Simulation summary

With HISS, we obtain for ScZrS3 (space group P-6c2) a volume of 21.7 Å³/atom.
Calculations on Ag4Al3 (space group #71) with EAM (force field) (remark: doubtful: it relaxed to a cell whose proportions differ from the given one's by over 8%) yield a volume of 16.7 Å³/atom.
When Ag3In (Pm-3m) is measured, the volume is 17.79 Å³/atom (diffraction). Calculations on Ag3In (space group #59) with r²SCAN yield a volume of 18.3 Å³/atom.
Calculations on Mo2SSe2Te (space group #156) with BEEF-vdW yield a volume of 22.4 Å³/atom.